AlMgH₅ [P2₁/c] | r²SCANh | volume per atom 9.2 A^3/atom
AgCuBa₂Sb₂ [P6̄m2], uniaxial strain ∥ [112̄0]: -2% | PET-MAD-S 1.6 (machine-learned potential) | volume per atom 30.3 A^3/atom
Ga₃Cu₂Ca₄ [C2/m] | r²SCAN | volume per atom 23.4 A^3/atom
SnGeO4 [Cmmm], +1.2% biaxial strain in the (100) plane | TPSS | volume per atom 11.1 A^3/atom
InSbS₃ [P2₁/m] | optB86b-vdW | volume per atom 25.9 A^3/atom
Al₂GaInSb₂As₂ [Cm] | MACE-MPA-0 (machine-learned potential) | volume per atom 22.4 A^3/atom
Rh₃Ce [Pm3̄m] | HSE06 | volume per atom 16.1 A^3/atom; vs measured: volume 16.28 Å³/atom (diffraction)
Sn₃Co₂Mn [Cmmm] | HSE06 (remark: doubtful: it relaxed to a cell whose proportions differ from the given one's by over 8%) | volume per atom 19.6 A^3/atom
Hg3CrO2F6 [C2/m] | r²SCAN+U+rVV10 | volume per atom 15.0 A^3/atom
Cd₄SrGe₃ [P4/mmm] | HSE06 | volume per atom 23.9 A^3/atom
NiAgTe₂ [R3̄m] | r²SCAN | volume per atom 21.8 A^3/atom
KSbP₂S₆ [P2₁] | r²SCAN+rVV10 | volume per atom 24.4 A^3/atom; vs measured: volume 24.63 Å³/atom (293 K, diffraction)